Crystal	Space group	System	Theory	Remark	Result	experiment
Sn₆GeF₁₆	C2/c	-	r2SCAN + SOC	-	spin splitting of the valence band 0.00 meV; coefficient α of the SOC-induced valence-band spin splitting 0.00 eV Å; spin splitting of the conduction band 0.00 meV; spin-splitting coefficient αCB 0.00 eV Å	-
Ag₅TeO₄	C2/m	-	r²SCAN	-	perceptual lightness L* 59; color coordinate a* 12; b* 11; CIE 1976 a,b chroma 16	-
SrFeF₅	P2₁/c	-	r2SCAN+U and HSE06	-	highest polar LO phonon frequency 607 cm^-1	-
In₄AsP₃	Amm2	P vacancy (V_P), 4d site at (0, 0.25, 0.62)	r2SCAN+rVV10 with HSE06 band edges	further charges may be stable	zero-phonon energy for hole capture at a centre of charge -1 0.69 eV; E_rel (h⁺ capture at q = -1) 0.22 eV; average phonon energy ⟨ħω⟩ for hole trapping at a defect of charge -1 14 meV; lower bound on the Huang–Rhys factor S for hole capture in charge state -1 15.9; classical activation energy for non-radiative capture of a hole by the defect with charge -1 0.26 eV; PL peak position for radiative hole capture by the -1 charge state 0.47 eV	-
La4BiSbO10	P-1	no spin	r2SCAN+rVV10	-	crystal density 6.92 g/cc; energy of cohesion 6.15 eV atom⁻¹	-
BaFeN	Cmcm	-	r²SCAN	-	formation energy per atom -0.48 eV atom⁻¹	-
YbMg₂Sb₂	P3̄m1	121Sb Mössbauer effect	r2SCAN+rVV10	-	Sb isomer shift relative to InSb 1.67 mm/s; Sb quadrupole coupling constant -0.44 mm/s; Sb-site Vzz 1.01 ×10²¹ V/m²; asymmetry parameter of the electric field gradient at Sb 0.00	-
AgFeBrCl₃	P1	-	HSE	-	largest unsigned sphere-projected magnetic moment among iron sites 3.91 μ_B; largest unsigned sphere-projected magnetic moment among chlorine sites 0.14 μ_B; largest unsigned sphere-projected magnetic moment among bromine sites 0.14 μ_B	-
lanthanum (La)	P6/mmm	-	r²SCAN	-	imaginary part of the interband dielectric function at 3 eV 7.4; imaginary part of the interband dielectric function at 5 eV 2.7	-
La₅Ir₂Au	I4/mcm	-	r²SCAN	-	closest La–Ir contact distance 2.94 Å; closest La–Au contact distance 3.40 Å	-
TcAu₂Tl₅	C2/m	-	r²SCAN	-	magnetic moment per atom 0.00 μB per atom	-
BaCo2Ga3	Cmcm	-	r²SCAN	-	volume 18.0 Å3/atom	-
Na3Tl3AgCl8	C2/m	-	r2SCAN+rVV10	-	average spin moment ms per Ag site including the moments it induces 1 μ_B	-
WMo₂STe₃Se₂	Cm	under biaxial strain of +3% in the (001) plane, other dimensions fixed	RS-DDH	-	calculated E_gap 0.94 eV	-
calcium metaniobate (CaNb₂O₆)	C2/m	CB electrons	HSE06 + SOC	-	peak relaxation-time-normalized power factor at 300 K 7.7 ×10¹⁰ W/(m K² s); peak relaxation-time-normalized power factor at 600 K 27 ×10¹⁰ W/(m K² s); peak relaxation-time-normalized power factor at 900 K 40 ×10¹⁰ W/(m K² s)	-
zinc-blende gallium arsenide	F4̄3m	+2.25% [110]/[001] shear strain	GGA-PBEsol	without LO-TO splitting	highest phonon wavenumber at q = 0 (without LO–TO splitting) 267 cm^-1	unstrained GaAs (F-43m): highest zone-centre phonon = 267.5 cm⁻¹ (zone-centre TO phonon)
Ti2CSi	Imm2	-	HSE	-	formation energy per atom -0.50 eV atom⁻¹	-
Mn2CrTiTe6	R3	-	r2SCAN+rVV10	-	DOS at EF with SOC 0.35 per eV per atom	-
ZrNbGe	P4/nmm	-	r²SCAN	-	plasma frequency 4.11 eV; RMS Fermi velocity 5.34 ×10⁵ m/s; interconnect figure of merit ρλ 17.5 ×10⁻¹⁶ Ω m²; lowest plasma frequency ωp 2.78 eV; largest principal value of ωp 4.64 eV; resistivity–mean free path product along the best axis 14.8 ×10⁻¹⁶ Ω m²	-
Ag₃TaTe₂Se₂	Cmm2	p-type transport	r2SCAN + SOC	-	Seebeck coefficient (1e+18 cm⁻³ doping, 600 K) 528 μV/K; Seebeck coefficient (1e+19 cm⁻³ doping, 600 K) 334 μV/K; Seebeck coefficient (1e+20 cm⁻³ doping, 600 K) 173 μV/K; Seebeck coefficient (1e+21 cm⁻³ doping, 600 K) 87 μV/K	-
Pd2CuSn4	R-3m	-	GGA-PBEsol	-	volume 20.4 Å3/atom	-
NbTiSi	I4/mmm	same cell size and shape as ZrTiSi	HSE	without LO-TO splitting	highest phonon wavenumber at q = 0 (without LO–TO splitting) 355 cm^-1	-
GaAlO₃	R32	Mg on the Ga site (Mg_Ga)	DD-RSH-CAM	further charges may be stable	zero-phonon energy for electron capture at a centre of charge 0 5.68 eV; Franck-Condon shift dFC for capture of an electron by a center of charge 0 1.68 eV; mean phonon energy ħω for electron capture at q = 0 66 meV; lower-bound estimate of the Huang–Rhys parameter S for electron trapping in charge state 0 25.3; classical barrier for nonradiative electron capture in the 0 charge state 2.39 eV; free-to-bound emission peak (radiative electron capture, initial q = 0) 4.01 eV	-
FeSeS	Pmn2₁	(010) surface, terminated by Se over Fe, from the bulk band edges	r²SCAN	-	E_vac − E_CBM 4.04 eV	-